Task: estimate the a dielectric-dependent hybrid + SOC result for the SrHfO3/YScO3 heterojunction on KTaO3(001).
Answer: hole barrier from the first layer into the second -0.576 eV, calculated first layer's gap 6.31 eV and calculated second layer's gap 6.53 eV

Q: What does HSE06 give for interstitial Ga in spinel ZnGa2O4 (Fd-3m)?
A: The transition level above valence band (+3/+2) is 3.56 eV, the transition level below conduction band (+3/+2) is 0.84 eV, the transition level above valence band (+2/+1) is 3.83 eV and the transition level below conduction band (+2/+1) is 0.57 eV.

Q: What does r²SCAN give for monoclinic BaMo4Nd2O16 (C2/c)?
A: The elastic constant (C44) is 27.4 GPa, the elastic constant (C55) is 24.7 GPa, the elastic constant (C66) is 33.3 GPa, the elastic constant (C15) is -10.6 GPa, the elastic constant (C25) is 2.3 GPa and the elastic constant (C35) is 3.8 GPa.

Task: estimate the r²SCAN result for cubic Cl3ILi12O4 (Im-3m).
Answer: bulk modulus 54 GPa

Q: What does PBEsol give for W5Ru (Cmmm)?
A: The longitudinal speed of sound in a polycrystal is 5.181 km/s, the transverse speed of sound in a polycrystal is 2.671 km/s and the elastic Debye temperature is 357.9 K.

Task: estimate the r²SCAN with HSE06 band edges result for the V_{H} defect in monoclinic Pr2(HPO3)3·H2O (P21/c) (site 4e at 0.14 0.75 0.33, in equilibrium with the phases into which the crystal would decompose).
Answer: formation energy with Fermi level in mid gap 1.75 eV

Q: What does r²SCAN give for orthorhombic AlZr (Pbcm)?
A: The formation energy is -0.50 eV per atom.
As measured, AlZr (Cmcm) has a formation enthalpy of -106 kJ/mol, or -0.5493 eV/atom (Knudsen effusion).

Task: estimate the PBEsol result for cubic AlCuGaRu (F-43m).
Answer: lowest optical phonon at the zone centre (negative if imaginary) 141.2 cm⁻¹

Task: estimate the r²SCAN result for ZrPtPb (F-43m).
Answer: volume 22.5 Å³ per atom

Task: estimate the r²SCAN + SOC result for electrons in the conduction band of argyrodite BrLi6O5P.
Answer: Seebeck coefficient at 600 K (doping 1e+18 per cm³) -506 μV/K, Seebeck coefficient at 600 K (doping 1e+19 per cm³) -310 μV/K and Seebeck coefficient at 600 K (doping 1e+20 per cm³) -134 μV/K

Task: estimate the r²SCAN result for alpha′-calcium borohydride.
Answer: calculated least direct gap 5.64 eV

Task: estimate the r²SCAN+rVV10 result for monoclinic C5H6NO7V3 (P21).
Answer: bulk modulus 25 GPa

Q: What does r²SCAN give for the (001) surface plane of monoclinic Co2Pt (C2/m) (terminated by half a layer of Co, with Pt beneath)?
A: The work function is 4.68 eV.

Task: estimate the r²SCAN with HSE06 band edges result for the Li_{Ca} defect in orthorhombic B2CaLi4O6 (Pnnm) (in the growth that favours it most) (remark: further charges may be stable).
Answer: formation energy with Fermi level in mid gap -0.02 eV

Task: estimate the r²SCAN+U+rVV10 result for monoclinic Cl8Fe2RbTl (C2/m).
Answer: electron density of states mass 18 m_e, effective density of conduction states at 300 K 1.9e+21 per cm³, distance to the next conduction band of its spin 0.00 eV, hole mass 6.0 m_e, hole density of states mass 5.3 m_e and effective density of valence states at 300 K 3.1e+20 per cm³

Task: estimate the r²SCAN result for monoclinic CaGe2O6Sr (C2/c).
Answer: mean Bader charge (Sr) 1.63 e, mean Bader charge (Ca) 1.65 e, mean Bader charge (Ge) 2.43 e and mean Bader charge (O) -1.36 e

Task: estimate the r²SCAN+rVV10 result for rhombohedral CsRb2Re4Te10Tl (R3).
Answer: bulk modulus 18 GPa

Q: What does r²SCAN + SOC give for orthorhombic MnPd4Pt (Cmmm)?
A: The magnetic anisotropy constant is 3.49 MJ/m³, the magnetic anisotropy energy is 2.0 meV per magnetic atom, the magnetic anisotropy field is 12 T, the magnetic hardness parameter is 2.78, the bound on the energy product is 113 kJ/m³ and the spin magnetisation is 0.75 T.

Task: estimate the r²SCAN result for orthorhombic AlCa6Zn5 (Cmmm).
Answer: states at the Fermi level per eV per atom of its element (Ca 3d) 0.60, states at the Fermi level per eV per atom of its element (Zn 3d) 0.006 and states at the Fermi level per eV per atom of its element (Al 3p) 0.77

Task: estimate the HSE06 result for cubic AsNiO6Sr2 (Fm-3m).
Answer: calculated band gap 0.22 eV

Q: What does HSE06 give for the V_{Bi} defect in monoclinic B4BaBi2O10 (P21/c) (site 4e at 0.27 0.65 0.63)?
A: The transition level above valence band (+2/+1) is 0.46 eV, the transition level below conduction band (+2/+1) is 4.24 eV, the transition level above valence band (+1/-1) is 1.27 eV, the transition level below conduction band (+1/-1) is 3.43 eV, the transition level above valence band (-1/-3) is 1.69 eV and the transition level below conduction band (-1/-3) is 3.01 eV.

Task: estimate the r²SCAN result for Ta2Nb4C3P3 (C2/c).
Answer: states at Fermi level with spin-orbit coupling 0.32 per eV per atom and cohesive energy with spin-orbit coupling 6.99 eV/atom

Q: What does r²SCAN + SOC give for electrons in the conduction band of rhombohedral Ba3NaO6Ta (R-3c)?
A: The Seebeck coefficient at 600 K (doping 1e+18 per cm³) is -682 μV/K, the Seebeck coefficient at 600 K (doping 1e+19 per cm³) is -484 μV/K, the Seebeck coefficient at 600 K (doping 1e+20 per cm³) is -288 μV/K and the Seebeck coefficient at 600 K (doping 1e+21 per cm³) is -104 μV/K.

Q: What does r²SCAN with HSE06 band edges give for Dy on Li's site in LiMg4Os2H13 (P63/mmc) (remark: further charges may be stable; 4f levels left out)?
A: The transition level above valence band (+2/+1) is 3.67 eV, the transition level below conduction band (+2/+1) is 0.92 eV, the transition level above valence band (+1/-1) is 3.87 eV and the transition level below conduction band (+1/-1) is 0.72 eV.